palmierite-type Ba$_3$Nb$_2$O$_8$, compare: mixture by RPBE -> V$_{RPBE}$ 18.71 Å³ per atom, ΔE$_f$ (RPBE) -2.794 eV/atom; vs experiment: volume = 17.29 Å³/atom (diffraction)